r²SCAN+rVV10 gives tetragonal Cs₂FeAuBr₆ (cesium iron gold bromide) (I4/mmm) a net moment of 0.00 μB per atom.
r2SCAN meta-GGA gives cubic LaRu₄P₁₂ (lanthanum ruthenium phosphide) (Im3̄) a volume of 15.5 Å³ per atom.
DFT (PBEsol) gives anti-NiAs-type niobium nitride (under biaxial strain of -1% in the (0001) plane) a lowest optical phonon at the zone centre (negative if imaginary) of 185.2 cm⁻¹, a resistivity from phonons at 300 K (in the basal plane) of 15.78 μΩ cm, a resistivity from phonons at 300 K (along c) of 12.93 μΩ cm, an electron-phonon coupling constant λ of 0.177 and an electrons' mean free path at 300 K of 16.31 nm. Experimentally, unstrained NbN (Fm-3m) has an electron–phonon coupling constant of 0.906 (by McMillan's formula). Experimentally, unstrained NbN (fcc, Fm-3m) has a resistivity of 78 μΩ cm. Experimentally, unstrained NbN (phase not stated) has a resistivity of 58 μΩ cm.
HSE06 hybrid DFT predicts that monoclinic KSCl₅ (C2) has a theoretical least direct gap of 2.41 eV and a density of 2.05 g/cm³.
r2SCAN meta-GGA predicts that rhombohedral GaBAsSb (R3m) (under biaxial strain of +2.4% in the (0001) plane, other dimensions fixed) has a theoretical smallest direct gap of 0.788 eV.
DD-r²SCANH with spin-orbit coupling gives defect chalcopyrite CdGa2Te4 (I-4) an excess of the least direct gap over the band gap by DD-r2SCANH of 0.04 eV.
DFT (PBEsol) predicts that vacancy-ordered double perovskite cesium tellurium iodide (under 0.5 GPa pressure) (remark: without LO-TO splitting) has a top optical phonon of 166 cm⁻¹.
r²SCANh gives cubic barium indium tantalate (Fm3̄m) a theoretical least direct gap of 5.75 eV, a theoretical band gap with spin-orbit coupling of 5.65 eV, a density of 7.78 g/cm³ and an energy above competing phases of -75 meV/atom.